DFT results

Formula  Symmetry  Case  Theory  Remark  Result  experimental value
SmCdGa  P-62m, #189  holes in the valence band  HSE06  -  Seebeck coefficient at 900 K (doping 1e+18 per cm³) -24 μV/K; Seebeck coefficient at 900 K (doping 1e+19 per cm³) -24 μV/K; Seebeck coefficient at 900 K (doping 1e+20 per cm³) -21 μV/K; Seebeck coefficient at 900 K (doping 1e+21 per cm³) 32 μV/K  -
Ba2ZnSbP  P21/m  -  r2SCAN+rVV10  -  mean electron effective mass 0.58 m_e  -
MnIr3  I4/mmm  -  r2SCAN  -  states at the Fermi level 0.87 per eV per atom  -
Ba2YO3F  P4/nmm  -  r2SCAN  -  hole mass (in the ab plane) 1.0 m_e  -
Se0.34As0.27Ge0.21Si0.18 glass  -  -  r2SCAN+rVV10  a learned potential made the glass  density 4.27 g/cm³  -
double perovskite LiSr2ReO6  Fm-3m, #225  -  r2SCAN  -  elastic constant (C11) 164 GPa; elastic constant (C12) 75.8 GPa; elastic constant (C44) 74.6 GPa  -
ordered Hf0.5Ti0.5O2  P-1, #2  small electron polaron  r2SCAN  -  trapping energy 0.62 eV; level below conduction band 1.42 eV; distortion energy 0.80 eV; hopping barrier 0.17 eV  -
Sr7GeN6  Pbcn, #60  vacancy on the nitrogen sublattice, defect on 8d at 0.04, 0.4, 0.36, atomic chemical potentials from the phases the material would decompose to  r2SCAN with HSE06 band edges  further charges may be stable  formation energy with Fermi level in mid gap 0.32 eV  -
Nb0.35La0.34Zr0.31O2 glass  -  -  r2SCAN+rVV10  a learned potential made the glass  Cahill-Pohl minimum thermal conductivity at 300 K 0.86 W/(m K); Cahill-Pohl minimum thermal conductivity at high temperature 0.95 W/(m K); longitudinal speed of sound 4.93 km/s; transverse speed of sound 2.49 km/s  -
wurtzite InN  P6_3mc, #186  uniaxial strain ε = -0.8% along [11-20]  PBEsol  -  volume 15 Å³/atom  unstrained InN (P63mc): volume 15.39 Å³/atom (diffraction)
RbRuCl6  Cccm, #66  -  r2SCAN+rVV10  -  distance to the next valence band of its spin 0.00 eV  -
Ca3Ga2Ge2  C2/m, #12  -  r2SCAN  -  colour CIELAB (L*) 72; colour CIELAB (a*) 6; colour CIELAB (b*) -3; colour CIELAB (C*) 6  -